Simulation summary

## CuOTeY (space group P4/nmm)
HSE results
theoretical energy gap: 2.13 eV

## AgBa<sub>2</sub>Tl<sub>3</sub> (space group Cm)
r²SCAN results
theoretical energy gap: 0.00 eV

## Mg<sub>6</sub>SeTe<sub>5</sub> (space group C2/m), +2.4% shear strain between [001] and [010]
M05 results
theoretical energy gap: 1.93 eV

## CdI2-type NiO<sub>2</sub>, +1.5% uniaxial strain along [0001]
PBEsol+DMFT results
theoretical energy gap: 1.18 eV

## CuO (space group P4<sub>2</sub>/mmc), +3% biaxial strain in the (100) plane
HSE results
theoretical energy gap: 0.00 eV

## Sr4CaCdAl14 (space group I-42m)
r²SCAN results
theoretical energy gap: 0.00 eV

## CsSe<sub>2</sub>Ti (space group C2/c)
HSE results
theoretical energy gap: 1.90 eV

## 2H delafossite CuGaO<sub>2</sub>
HSE results
theoretical energy gap: 2.42 eV
expt.: CuGaO2 (Pna21): band gap 1.47 eV (powder, diffuse reflectance absorption edge)